Computed values

At the optB88-vdW level, Ba [Im-3m] shows a volume per atom of 58.9 Å^3/atom. In experiments on Ba (Im-3m), the volume is 63.44 Å³/atom (300 K, diffraction).